- Ti2Al5NaO12 (Pbam, #55), temperature: 300, mass of: Na, mass: 2.0: Boltzmann equation in r²SCAN, with Na's mass set to 2 κ_l,avg (300 K, BTE, r2SCAN, mass of one element modified) 12.07 W m⁻¹ K⁻¹, largest eigenvalue of κ_lat (r2SCAN, phonon BTE, T = 300 K, one element's mass altered) 23.54 W m⁻¹ K⁻¹, minimum over directions of the lattice thermal conductivity κ_l at room temperature from r2SCAN Boltzmann transport with mass substitution on one element 5.45 W m⁻¹ K⁻¹, ratio of maximum to minimum directional lattice thermal conductivity at room temperature from the Boltzmann transport equation with r2SCAN and an altered atomic mass for one element 4.32, mean phonon thermal conductivity of the isotopically pure crystal at room temperature from the Boltzmann transport equation in r2SCAN, with the mass of one element altered 12.17 W m⁻¹ K⁻¹, average frequency-normalised phonon broadening at room temperature from Boltzmann transport in r2SCAN with a modified mass for one element 1.58 %
- Al (P6/mmm, #191): LDA (VWN) (remark: doubtful) mean Fermi velocity ⟨v_F⟩ 13.76 10⁵ m/s
- La3Sn2Ge2 (Immm): r²SCAN interband part of Im ε(ω) at a photon energy of 3 eV 15, interband part of Im ε(ω) at a photon energy of 5 eV 8.1
- Li3As (P63/mmc, #194): r²SCAN phonon cutoff frequency 499 cm-1, average phonon wavenumber 270 cm-1, Debye temperature from the first moment of the phonon density of states 518 K, largest phonon DOS gap 0 cm-1, zero-point energy 50.3 meV/atom, constant-volume specific heat capacity at 298 K 0.888 kJ/(kg K)
- a-Hf0.7Si0.3OxNy (N/(N+O) = 0.5): r²SCAN+rVV10 (remark: a learned potential made the glass) mass density ρ_m 8.05 g/cc
- GaCr6As (R-3, #148): r²SCAN avg. Bader charge (Cr) 0.34 e, avg. Bader charge (Ga) -0.76 e, avg. Bader charge (As) -1.29 e
- Cu4Ca5S7 (P-3m1, #164): r²SCAN calculated smallest direct band-gap energy E_g,dir 2.12 eV
- Sc4Sb3Se(201) surface (Cmmm, #65): r²SCAN (remark: on (201), N next to Sc, H to Sb and Sc) r2SCAN activation energy for dissociation of adsorbed NH3 1.87 eV, r²SCAN barrier height E_b for dissociative chemisorption of gaseous NH3 0.82 eV, transition-state energy E_TS for dissociative adsorption of NH3 (r²SCAN) 0.821 eV
- LaCuAs2 (P4/nmm): r²SCAN interband part of Im ε(ω) at a photon energy of 3 eV 16, interband part of Im ε(ω) at a photon energy of 5 eV 9.2
- BiZn3Sr3 (P63/m, #176): r²SCAN R(450 nm) 48 %, R(550 nm) 51 %, R(633 nm) 55 %, R(650 nm) 56 %
- HfMo2 on diamond(111): r²SCAN areal energy density of the interface 2.92 J/m^2
- antarcticite (CaCl2·6H2O): r²SCAN+rVV10 modulus of rigidity 12.8 GPa, E 33.3 GPa, Poisson's ratio 0.30, crystallographic density D_x 1.80 g/cc, inverse volume compressibility 27.2 GPa, elastic anisotropy (universal index) 0.34 [lab value: density 1.71 g/cm³ (given as specific gravity)]
- SnAl4Au3Ac2 (P-4m2, #115): r²SCAN formation energy -0.73 eV atom⁻¹
- GeAsS (Pnna, #52), vacancy on the S sublattice: r²SCAN+rVV10 with HSE06 band edges (remark: further charges may be stable) number of unpaired spins in charge state +2 0.00, number of unpaired spins in charge state 0 0.00, number of unpaired spins in charge state -1 1, number of unpaired spins in charge state -2 0.00
- CmSb5O12 (R-3m): HSE06 calculated smallest direct band-gap energy E_g,dir 4.87 eV, bandgap calculated with spin–orbit coupling (SOC) 4.27 eV
- C6H5Cu2N5 (P21/c, #14), P at the N position, Wyckoff 4e, x = 0.36, y = 0.67, z = 0.88, equilibrated with the competing phases the compound would decompose into: r²SCAN+rVV10 with HSE06 band edges energy of formation for net charge 0 with the electron chemical potential at the VBM 1.94 eV
- Nb2PS10 (P21212, #18), N at the S position, Wyckoff 4c, x = 0.06, y = 0.62, z = 0.4: r²SCAN+rVV10 with HSE06 band edges number of unpaired spins in charge state 0 1, number of unpaired spins in charge state -1 0.00
- NaBaAsO4 (P3m1): r²SCAN electron DOS mass m_de 0.45 m_0, N_C (300 K) 7.6e+18 per cm³, energy difference between the first and second conduction bands 1.81 eV, hole eff. mass 2.9 m_0, hole DOS mass m_dh 4.6 m_0, N_V (300 K) 2.5e+20 per cm³
- Zr2Ti2GaC3 (P63/mmc): r²SCAN calculated VBM–CBM gap 0.00 eV
- TlFe2PdBr8 (Cm): r²SCAN+U+rVV10 opposite-spin valence band edge below the VBM 0.51 eV, conduction band edge splitting ΔE_c between spin channels 0.18 eV
- Cu9Mn3La2As7 (P-6, #174): r²SCAN real part of the dielectric function at 633 nm 12, ε_2 at 633 nm 25
- CeK3Cl6 (R-3, #148): r²SCAN+U Ce magnetic moment 0.99 μ_B
- Ni4Sc3B4C3 (I4/mmm, #139): r²SCAN CIE 1976 lightness 76, color coordinate a* -1, b* 4, chroma C* 4
- GaFe3 (Immm, #71), +2% [010] uniaxial strain, lateral dimensions fixed: LDA (VWN) electronic density of states near the Fermi level (within about 0.2 eV) 0.773 states/eV per atom, mean Fermi velocity ⟨v_F⟩ 2.979 10⁵ m/s, spin polarization near the Fermi level -28.99 %, largest single-site spin moment (m_max) 2.305 μ_B [lab value: unstrained GaFe3 (Fm-3m): ordered moment 1.7 μB (for Fe)]